DFT results

With PBEsol+DMFT at 600 K with a fixed double counting, paramagnetic, we obtain for antiperovskite Co3CuN a DMFT-calculated electronic gap of the paramagnet of 0.0 eV, a DFT+DMFT mass enhancement factor of 2.7, a Sommerfeld constant per formula unit calculated within DMFT of 105.0 mJ/(mol K²), a largest instantaneous local magnetic moment along one axis from DMFT of 1.60 Bohr magnetons and a DMFT long-time local moment along one axis in the paramagnetic state, maximum over sites of 0.8 Bohr magnetons.
With r2SCAN+rVV10, we obtain for Eu2VO4 (I4/mmm) a site magnetic moment (max.) of 6.46 Bohr magnetons, a net magnetization of 1.97 T, a magnitude of the spin polarisation P at the Fermi energy of 100 % and an energy change from FM to the most stable non-FM ordering of 6 meV per magnetic atom.
Calculations on LuLi (Pm-3m) with PBEsol yield a mass density of 6.580 g/cm3, a mean NN distance of 3.101 Å, a lattice constant a of 3.581 Å and an avg. NN distance at the Li site (8 neighbors) of 3.101 Å.
Calculations on TlPr2CuO6 (P21/c) with r²SCAN yield a mean atomic volume of 13.3 Å³ per atom.
Calculations on CdNiF5 (C2/c) with r2SCAN+U yield a formation energy ΔE_cp relative to the most competing phases of 13 meV atom⁻¹.
With r2SCAN+rVV10, we obtain for AcICl3 (P21) a magnetic moment of 0.00 μB/atom.
With r2SCAN+rVV10, we obtain for RbPaF6 (Cmme) a mass density of 4.85 g/cm3, a formation energy ΔE_cp relative to the most competing phases of 81 meV atom⁻¹ and a cohesive energy of the solid of 5.42 eV atom⁻¹.
Calculations on NaNdSe2 (P-3m1) with HSE06 (remark: 4f levels left out) yield a calculated band gap of 2.46 eV.
Calculations on Li3NbS4 (P-43m) with r2SCAN+D3 yield a ΔE_f of -1.27 eV atom⁻¹.
With r2SCAN+rVV10, we obtain for LiAcPo2 (R-3m) a magnetic moment of 0.00 μB/atom.
With PBEsol, we obtain for Ba2TiZrO6 (P4/mmm) (+2% [100] uniaxial strain) (remark: doubtful) a m_h* (harmonic average over directions) of 1.286 mₑ.
With r2SCAN+rVV10, we obtain for RbTlTe (P21/m) a mass density of 5.79 g/cm3, a formation energy ΔE_cp relative to the most competing phases of 10 meV atom⁻¹ and a cohesive energy of the solid of 2.68 eV atom⁻¹.
With HSE06, we obtain for Cd2Cl5(CN) (Cm) a calculated band gap of 3.68 eV.
With r2SCAN, of the electrons alone, at long wavelengths, we obtain for H30Si14C6O25 (P1) a refractive index (RI) of 1.359 and a birefringence δ of 0.016.
Calculations on Ga8S9 (P-3m1) with r²SCAN yield a magnetic moment of 0.00 μB/atom.
With r²SCAN, we obtain for Si12O23 (P21) a smallest vertical gap to the next band up among states near the conduction band edge of 0.08 eV, a minimum energy spacing between the highest and second-highest valence bands near the band edge of 1.07 eV, an energy of the lowest opposite-spin conduction state above the conduction band minimum of 0.00 eV, a depth of the highest opposite-spin valence state below the valence band maximum of 0.00 eV, a larger of the average electron and hole effective masses of 0.88 mₑ and a heavier-to-lighter carrier mean effective mass ratio of 1.20.
Calculations on YNiSi (I41md) with r2SCAN, from the optical spectrum yield a Drude plasma energy ħω_p of 4.14 eV.
Calculations on EuIrIn4 (Cmcm) with r²SCAN yield a magnetic moment of 0.00 μB/atom.
Calculations on (ClO2F)2(Cl2)(ClF3)2 (P-1) with HSE06 yield a calculated band gap of 3.39 eV.
With PBEsol, we obtain for V2CrB6 (P6/mmm) a mean atomic volume of 7.6 Å³ per atom.
With MEAM (force field), we obtain for B2 MgY (Pm-3m) (+1.6% [110] uniaxial strain) (remark: without LO-TO splitting) an ω_max(Γ) of 162 cm-1.
Calculations on N-site Ge (site 1 of 2) in beta-Si3N4 (P63/m) (1/16 substitution) with PBEsol (remark: doubtful) yield a substitutional energy of 6.87 eV.
With r²SCAN, we obtain for dolomite-type BaSn(BO3)2 a mean atomic volume of 12.9 Å³ per atom.
In experiments on NaH (Fm-3m), the highest zone-centre phonon is 500.3 cm⁻¹ (powder, zone-centre TO phonon). With PET-OMAD-S (machine-learned potential), we obtain for NaH (Fm-3m) (remark: without LO-TO splitting) an ω_max(Γ) of 481 cm-1.